Simulation summary

crystal, space group, system, theory, volume [Å³ per atom], experiment
antifluorite Na2Se, Fm-3m, -, PBE+D3(BJ), 25.2, volume 26.31 Å³/atom (diffraction)
RbLuO2, P63/mmc, -, PBE, 16.7, RbLuO2 (R-3m): volume 15.98 Å³/atom (diffraction)
tetragonal ZrNiBC, P4/nmm, -, r2SCAN, 10.7, -
delafossite CuGaO2, R-3m, at 20 GPa, PET-OMAD-S (machine-learned potential), 9.8, CuGaO2 (R-3m) at ambient pressure: volume 11.32 Å³/atom (diffraction)
U2PtC2, I4/mmm, -, r2SCAN, 15.9, -
triclinic Ba2TeCl3, P-1, -, r²SCAN+rVV10, 33.6, -
orthorhombic SrNb2O4, Pbcm, -, r2SCAN, 13.4, -
rhombohedral RbEuP2O7, R3m, -, r2SCAN, 17.3, -